Q: What does PW91 give for ordered Sc0.5In0.5N (R-3m)?
A: The calculated band-gap energy is 1.92 eV.

Task: estimate the r2SCAN+rVV10 result for ordered Na0.5Li0.5GaTe2 (I-4).
Answer: enthalpy of formation -0.68 eV atom⁻¹

Q: What does r²SCAN give for TbCo12B6 (R-3m) (remark: 4f moments left out)?
A: The maximum local moment m_max is 1.35 Bohr magnetons, the μ_0M_s is 0.60 T, the magnitude of the spin polarization at the Fermi level is 30 % and the energy change from FM to the most stable non-FM ordering is 46 meV per magnetic atom.
When it is measured, the saturation moment per atom is 0.168 μB (4 K, at 2 T).

Task: estimate the r2SCAN+U result for LiMnO2 (Imma).
Answer: mean atomic volume 8.8 A^3/atom
Experimentally, LiMnO2 (Pmmn) has a volume of 9.26 Å³/atom (diffraction).

Q: What does MS2 give for perovskite Ti3AlC?
A: The calculated band-gap energy is 0.00 eV.

Task: estimate the r²SCAN result for Li3IrB2C2 (R-3m).
Answer: crystal density 5.96 g/cc, atomisation energy per atom 5.33 eV atom⁻¹ and density of states at the Fermi energy 0.151 per eV per atom

Task: estimate the r²SCAN result for LiGaSn2 (I41/amd).
Answer: enthalpy of formation -0.14 eV atom⁻¹

Task: estimate the r2SCAN+rVV10 result for cubic Rb3Sb.
Answer: enthalpy of formation -0.52 eV atom⁻¹

Task: estimate the WC result for zuktamrurite (FeP2).
Answer: electron effective mass m* 1.18 mₑ

Q: What does PBEsol give for RbInTe2 (I4/mcm) (remark: without LO-TO splitting)?
A: The highest phonon wavenumber at q = 0 (without LO–TO splitting) is 183 cm-1.

Q: What does HSE06 give for NaSeO3 (P21/m)?
A: The calculated band-gap energy is 5.42 eV.

Q: What does r²SCAN give for Li2RhIr (P-6m2) (remark: the magnetic order is undecided)?
A: The maximum local moment m_max is 0.34 Bohr magnetons, the μ_0M_s is 0.06 T, the magnitude of the spin polarization at the Fermi level is 19 % and the energy change from FM to the most stable non-FM ordering is 0.0 meV per magnetic atom.

Q: What does PET-MAD-S 1.6 (machine-learned potential) give for Ti2CSn MAX phase?
A: The mean atomic volume is 15.0 A^3/atom.

Q: What does r2SCAN+rVV10 give for Rb2NaAsBr6 (Fm-3m)?
A: The mean atomic volume is 32.3 A^3/atom.

Task: estimate the r2SCAN, static, by perturbation theory result for zinc-blende AlP (F-43m).
Answer: powder-averaged static SHG coefficient 13.44 pm/V and largest static nonlinear optical coefficient d for parallel polarisations 18.37 pm/V

Q: What does r2SCAN+rVV10 give for U3O7(OH)4 (P1)?
A: The net magnetization is 0.00 μB per atom.